Simulation summary

PbCu2GeS4 (P3121) by HSE06 => computed E_g^dir 2.58 eV, computed E_g^SOC 1.33 eV, theoretical density 5.26 g/cm3, energy relative to competing phases 9 meV atom⁻¹ [experiment: PbCu2GeS4 (P31): smallest direct gap 1.78 eV (powder, diffuse reflectance), band gap 1.55 eV (powder, diffuse reflectance)]
SiBr2Cl2 (C2/c) by r2SCAN+rVV10 => computed E_g^dir 5.16 eV
orthorhombic C5H6N2O2 (Ibam, #72) by HSE06 => computed E_g^dir 4.48 eV, computed E_g^SOC 4.46 eV
orthorhombic Tl2SnO3 (Pnma, #62) by r2SCANh => computed E_g^dir 2.16 eV, theoretical density 9.15 g/cm3, energy relative to competing phases -24 meV atom⁻¹
trigonal BaY6Si3B6O24F2 (P3m1, #156) by r²SCAN => computed E_g^dir 5.95 eV
alpha-GeTe (R3m) by HSE06 => computed E_g^dir 0.81 eV, computed E_g^SOC 0.60 eV [experiment: optical gap 0.5 eV]
tetragonal LSAO (I4mm, #107) by HSE06 => computed E_g^dir 4.77 eV, computed E_g^SOC 4.54 eV
monoclinic CuAl(SO4)2 (C2/m, #12) by HSE06 => computed E_g^dir 5.01 eV, computed E_g^SOC 4.82 eV
NiP4O11 (P-1) by HSE06 => computed E_g^dir 5.87 eV
HgSO4 (Pmn21) by r²SCAN => computed E_g^dir 2.44 eV
monoclinic NaZr2VF11 (C2/m, #12) by HSE06 => computed E_g^dir 3.16 eV
orthorhombic SrBiCuS3 (Cmcm, #63) by HSE06 => computed E_g^dir 2.41 eV, computed E_g^SOC 1.49 eV, computed SOC-corrected minimum direct gap 1.78 eV
monoclinic Ba2Ti6O11N2 (Cm, #8) by r²SCAN => computed E_g^dir 2.23 eV
monoclinic Tl2Pb3Br8 (C2/m, #12) by r2SCAN+rVV10 => computed E_g^dir 3.09 eV, computed E_g^SOC 2.57 eV
NaLuGeO4 (Pnma) by HSE06 => computed E_g^dir 5.54 eV, computed E_g^SOC 5.51 eV, computed SOC-corrected minimum direct gap 5.52 eV
PdCrO4 (Cmcm) by HSE06 => computed E_g^dir 2.13 eV
RbK2ZnH5 (I4/mcm) by HSE06 => computed E_g^dir 4.55 eV, computed E_g^SOC 4.50 eV
monoclinic palladium(II) sulfate (Cc, #9) by HSE06 => computed E_g^dir 3.09 eV, computed E_g^SOC 3.00 eV
La3AgSnS7 (P63) by HSE06 => computed E_g^dir 3.09 eV, computed E_g^SOC 2.94 eV, computed SOC-corrected minimum direct gap 3.07 eV
monoclinic MgCrF5 (C2/c, #15) by HSE06 => computed E_g^dir 4.84 eV
monoclinic KMnP4O12 (C2/m, #12) by r2SCAN+U => computed E_g^dir 1.97 eV
C16H18O8Zn (C2) by r2SCAN+rVV10 => computed E_g^dir 4.11 eV
trigonal CsMgRuCl6 (P312, #149) by HSE06 => computed E_g^dir 2.18 eV
Ba2AlWO6 (I4/mmm) by r2SCAN+U => computed E_g^dir 1.20 eV, computed E_g^SOC 1.19 eV